First-principles data

| Compound | Space group | Functional | Remark | E_f [eV atom⁻¹] | measured |
|---|---|---|---|---|---|
| Mg3InN | Pm-3m | DFT (r2SCAN) | - | -0.43 | - |
| KZn4(BO3)3 | P2/c | DFT (r2SCAN) | - | -2.13 | - |
| C26H12Cl4GaS14 | P21/m | r2SCAN+rVV10 | doubtful: it includes the strain energy of another functional's geometry | -0.05 | - |
| SrCaBi2O6 | R3 | DFT (r2SCAN) | - | -2.01 | - |
| hafnium diphosphate | P-1 | DFT (r2SCAN) | - | -2.88 | - |
| TlSr2YBr8 | P2/m | r2SCAN+rVV10 | - | -2.02 | - |
| NbRh | P21/m | DFT (PBEsol) | - | -0.42 | - |
| ErPdCu4 | F-43m | DFT (r2SCAN) | - | -0.39 | - |
| chalcopyrite silver gallium disulfide | I-42d | r2SCANh | - | -0.67 | formation enthalpy = -302.8 kJ/mol (298 K, EMF) |
| Gd2Zr2O7 | Fd-3m | r2SCANh | - | -3.77 | - |
| Nb4VCN4 | P-6m2 | r2SCAN-L | - | -1.07 | - |
| Zn2MnTeO6 | C2/c | r2SCAN+U | - | -1.63 | - |
| zinc blende boron nitride | - | hybrid DFT (HSE06) | doubtful: it includes the strain energy of another functional's geometry | -1.29 | formation enthalpy = -266.8 kJ/mol (cubic (c-BN), 298 K, fluorine combustion calorimetry) |
| AlInGa2As3Sb | Amm2 | DFT (r2SCAN) | - | -0.36 | - |
| Ni5CuSb2 | R-3m | DFT (PBEsol) | - | -0.12 | - |
| Ti3Si2 | P4/mbm | hybrid DFT (HSE06) | - | -0.83 | - |
| Y3Rh2PtIn3 | P-62m | DFT (r2SCAN) | - | -0.93 | - |
| tetraindium triselenide | Pmma | DFT (r2SCAN) | - | -0.39 | - |
| KTl2AuO2 | Pnnm | r2SCAN+rVV10 | - | -0.77 | - |
| Ga7N2P4As | R3m | SOGGA | doubtful: it includes the strain energy of another functional's geometry | -0.21 | - |
| SrGeTe2 | P4/mmm | DFT (PBEsol) | - | -0.78 | - |
| CsBaNp2O7 | P4/mmm | DFT (r2SCAN) | - | -3.06 | - |
| ScAl | Pbcm | DFT (r2SCAN) | - | -0.46 | - |
| Zr2Cu | C2/m | DFT (r2SCAN) | - | -0.08 | Zr2Cu (I4/mmm): formation enthalpy = -32.85 kJ/mol (high-temperature calorimetry) |
| Li2YbTa2O7 | I4/mmm | DFT (r2SCAN) | - | -3.00 | - |
| Sr2AuZn | P21/m | r2SCAN-L | doubtful: it includes the strain energy of another functional's geometry | -0.51 | - |
| V6NS2 | C2/m | DFT (r2SCAN) | - | -0.81 | - |
| Cs4NaLiB2P4 | Cm | DFT (r2SCAN) | - | -0.56 | - |
| Cu2Au7Al2 | Immm | DFT (r2SCAN) | - | -0.15 | - |
| AgCuCoSn | Pmmm | DFT (PBEsol) | - | 0.11 | - |
| Cu3Se2 | R32 | hybrid DFT (HSE06) | - | -0.19 | Cu3Se2 (P-421m): formation enthalpy = -0.20065 eV/atom (298 K) |
| Ag4Au5 | I4/mmm | DFT (r2SCAN) | - | -0.06 | - |